Simulation summary

[r2SCAN+U] CsMnF2 (P4/mmm): atomic volume = 20.5 Å^3/atom
[r²SCAN] KO3Br (R3m, No. 160), at 4.5 gigapascals: atomic volume = 14.8 Å^3/atom; vs measured: KO3Br (R3m) at ambient pressure: volume = 16.95 Å³/atom (diffraction)
[r2SCAN+rVV10] Li3Ag9Au4Te8 (R3, No. 146): atomic volume = 23.0 Å^3/atom
[r2SCAN+rVV10] Nb2W7S (P4/nmm, No. 129): atomic volume = 16.1 Å^3/atom
[r²SCAN] HfAu2Sn (Fm-3m): atomic volume = 19.7 Å^3/atom
[LDA] HfTiSi2 (P4/mmm, No. 123): atomic volume = 17.0 Å^3/atom
[PET-OMAD-S (machine-learned potential)] vacancy-ordered double perovskite cesium chlorostannate: atomic volume = 30.8 Å^3/atom; vs measured: volume = 30.77 Å³/atom (diffraction)
[PBE+D3] alpha-calcium difluoride, uniaxial [001] strain of +1%: atomic volume = 13.9 Å^3/atom; vs measured: unstrained CaF2 (Fm-3m): volume = 13.59 Å³/atom (diffraction)
[optB86b-vdW] Cs3TlTeS (P21/m, No. 11): atomic volume = 40.6 Å^3/atom
[r2SCAN+rVV10] TaSeF3 (Cc): atomic volume = 18.3 Å^3/atom
[GGA-PBE] PrFe2B6 (Cmmm, No. 65): atomic volume = 9.5 Å^3/atom
[GGA-PBE] argentic oxide (AgO) (P63/mmc, No. 194): atomic volume = 13.9 Å^3/atom; vs measured: AgO (C2/c): volume = 13.33 Å³/atom (diffraction)
[GGA-PBEsol] marcasite-type ruthenium diarsenide (Pnnm, No. 58): atomic volume = 16.6 Å^3/atom; vs measured: volume = 16.61 Å³/atom (diffraction)
[Stillinger-Weber (force field)] HgZnTe2 (R3m): atomic volume = 30.9 Å^3/atom
[r2SCAN+rVV10] Ba4Mg21Te5 (P321): atomic volume = 28.9 Å^3/atom
[GGA-PBEsol] rock-salt calcium monoselenide, uniaxial [001] strain of +1.5%: atomic volume = 25.5 Å^3/atom